La3NbO7 in Pnma, no. 62 | DFT-r2SCAN | static k value 31.8
LiZn2AlO4 in I-42m, no. 121 | DFT-PBEsol | static k value 7.4
CuScSe2 in I-42d, no. 122 | DFT-PBEsol (remark: doubtful) | static k value 11.7
ScMoO4 in Pbcn | r²SCAN+U and HSE06 | static k value 34.6
CoSb2F12 in P-1, no. 2 | r²SCAN+U+rVV10 and HSE06 | static k value 4.6
CdTe | r²SCANh | static k value 10.2; vs lab value: static permittivity 10.2 (zincblende, 300 K)
NH4Fe(HCO2)Cl2 in C2/c | r²SCAN+U+rVV10 and HSE06 (remark: has imaginary modes) | static k value 5.8
Sc3AlO6 in Cmc21, no. 36 | DFT-r2SCAN | static k value 16.4
K2SnSe3 in P-1, no. 2 | r²SCAN and r²SCAN+rVV10 | static k value 7.5
C12H6N4O2Zn in Pc | r²SCAN and r²SCAN+rVV10 | static k value 4.1
Cs3VO(CO3)(O2)2 in Cm | DFT-r2SCAN | static k value 7.0
Sr4PbSe5 in I4/m | DFT-PBEsol | static k value 21.9
La2SeS2 in P-3m1 | r²SCAN and r²SCAN+rVV10 | static k value 16.1
rock-salt SrO in Fm-3m, no. 225 | HSEsol | static k value 16.7; vs lab value: static permittivity 13.3 (273 K, dielectric measurement at 2 MHz)
ScBrI2 in P21/m | DFT-r2SCAN | static k value 6.9
orthorhombic LiTiO(PO4) | DFT-r2SCAN | static k value 11.5
InRuF6 in R-3, no. 148 | r²SCAN and HSE06 | static k value 5.3
Ag2Hg2P2Se7S in P1, no. 1 | DFT-r2SCAN | static k value 14.1
CuCdAlS3 in Cm | DFT-r2SCAN | static k value 8.9
K2Te2O5 in P21/c, no. 14 | DFT-r2SCAN | static k value 13.1
pseudocubic Si3P4 in P-43m, no. 215 | r²SCANh | static k value 12.1
delafossite AgAlO2 in R-3m, no. 166 | DFT (LDA) | static k value 10.5
LaLu3N2Se2F2 in Cm, no. 8 | DFT-PBEsol | static k value 15.3
SnSe2 in Fdd2 | DFT-PBEsol (remark: doubtful) | static k value 15.3; vs lab value: SnSe2 (P-3m1): static permittivity 10 (along c, infrared reflectivity)
Ba2TiGe2O8 in Cmm2, no. 35 | r²SCAN+D3 | static k value 19.8
AgZnAsO4 in I-4, no. 82 | DFT-r2SCAN | static k value 7.7
Ba2PbGeO6 in P21, no. 4 | DFT-PBEsol | static k value 12.2
CsNaCdS2 in I-4m2, no. 119 | DFT-PBEsol | static k value 11.8
SrTiSi2O7 in Cmcm, no. 63 | r²SCAN+D3(BJ) | static k value 9.4
MgHfF6 in Fm-3m, no. 225 | DFT-r2SCAN | static k value 5.2
Li2TlGaTe4 in I-4, no. 82 | r²SCAN+D3(BJ) | static k value 11.5
Li2VO(SO4)2 in I4cm | r²SCAN+U and HSE06 | static k value 5.2